Calculations on CuIn2GeO6 [P1] with r2SCAN meta-GGA yield an elastic constant (C45) of -2.9 GPa, an elastic constant (C46) of 1.5 GPa and an elastic constant (C56) of -11.3 GPa.

Calculations on CeCoSb2 [#129] with r2SCAN meta-GGA yield an interband ε2 (0.5 eV) of 45, an interband ε2 (0.75 eV) of 44, an interband ε2 (1 eV) of 35, an interband ε2 (1.25 eV) of 24, an interband ε2 (1.5 eV) of 19 and an interband ε2 (2 eV) of 14.

With HSE06 hybrid DFT, we obtain for IP21Rb4 [#63] a theoretical band gap of 1.90 eV.

With PBEsol+U, we obtain for monoclinic CuF2 a static dielectric constant of 6.3.

With r2SCAN meta-GGA, we obtain for Ag4Ga2In [#1] an electrons per atom (filled shells, Ga 4s) of 1.3, a band centre from the Fermi level (filled shells, Ga 4s) of -6.26 eV, an electrons per atom (filled shells, Ga 4p) of 2.3 and a band centre from the Fermi level (filled shells, Ga 4p) of -3.67 eV.

Measurements on Sr2MnMoO6 (P21/c) find a volume of 12.81 Å³/atom (diffraction). With r2SCAN+U, we obtain for Sr2MnMoO6 [C2/c] a volume of 12.8 Å³/atom.

With r2SCAN+rVV10, we obtain for a Mo5Ge3(110)/Bi(01-12) junction a work of separation of 1.96 J/m², a shortest distance across of 2.86 Å and a contact potential of 0.640 eV.

With r2SCAN meta-GGA, we obtain for CoLaY [#8] a formation energy of 0.00 eV/atom.

Calculations on the (1 1 0) Mg2O7V2 surface [#12] (10.1 Å film) with GGA-PBEsol yield a surface ionization energy of 7.47 eV.

With r2SCAN meta-GGA, we obtain for Sr(H2PO2)2 [C2/c] a bulk modulus of 16 GPa.

Calculations on a HfSiS(001)/ScAlN2(010) [wurtzite (10-10)] junction with r2SCAN+rVV10 yield a shortest distance across of 2.78 Å and an interface dipole of 1.06 eV.

Calculations on a neutral Bi vacancy in BiNiO3 [P-1] (site 2i at 0.01 0.45 0.23, Bi-rich) with r2SCAN+U yield a change of net moment of 1 μB.

Calculations on In3PtRh2Y3 [#189] with GGA-PBEsol (remark: doubtful) yield a density of states within about 0.2 eV of the Fermi level of 0.604 states/eV per atom.

With r2SCAN with HSE06 band edges, we obtain for a Ni-on-Ga substitution in ZB AsGa (in the growth that favours it most) a formation energy with Fermi level in mid gap of 1.11 eV.

Calculations on C on O's site next to N on O's site in alpha-quartz SiO2 [P3221] with PBE0 (remark: C_O–N_O(+3) may not be converged; the host may rearrange around C_O–N_O(+3)) yield a transition level above valence band (+3/+1) of 1.51 eV.

With HSE06+SOC, we obtain for MgSb4Te7 [P-3m1] a undoped carriers of each sign (300 K) of 1.2e+17 per cm³, a undoped carriers of each sign (600 K) of 1.7e+18 per cm³ and a undoped carriers of each sign (900 K) of 7.1e+18 per cm³.

Calculations on AlO4ScZn [#74] with r2SCAN meta-GGA (remark: without LO-TO splitting) yield a highest zone-center phonon of 696 cm-1.

With r2SCAN meta-GGA, we obtain for Br4Cl2InRbSn [#5] (-2.4% biaxial strain in the (001) plane, other dimensions held) a theoretical band gap of 2.39 eV.

With HSE06 hybrid DFT, we obtain for a Ga-on-Au substitution in As2AuGe [#122] (1 in 8) a substitution energy of -1.33 eV.

Calculations on a native O interstitial in melt-quenched amorphous La18.18Hf18.18O63.64 (mean over sites) with HSE06 hybrid DFT (remark: this method missed its lab check; a learned potential made the glass; only 1 of 6 sites gave a value) yield a vertical level above valence band (charge -1 to 0) of -0.13 eV and a vertical level below conduction band (charge -1 to 0) of 5.53 eV.

With r2SCAN meta-GGA, we obtain for InHHfF6 [P1] an electron effective mass of 0.78 m_e.

With GGA-PBEsol, we obtain for the (1 0 0) BaO6Ru2 surface [#55] (9.0 Å film) a density of states within about 0.2 eV of the Fermi level of 0.537 states/eV per atom.

Calculations on AlF4Na [#63] with r2SCAN shifted to the HSE06 gap yield a refractive index at long wavelengths of 1.34, an electronic permittivity of 1.79, a refractive index at 589 nm of 1.34, a birefringence at long wavelengths of 0.003, a birefringence at 589 nm of 0.003 and a Abbe number of 140.

Calculations on holes in Tl2TeBr6 [P4/mnc] with r2SCAN+SOC yield a Seebeck coefficient at 900 K (doping 1e+18 per cm³) of 779 μV/K, a Seebeck coefficient at 900 K (doping 1e+19 per cm³) of 581 μV/K, a Seebeck coefficient at 900 K (doping 1e+20 per cm³) of 382 μV/K and a Seebeck coefficient at 900 K (doping 1e+21 per cm³) of 176 μV/K.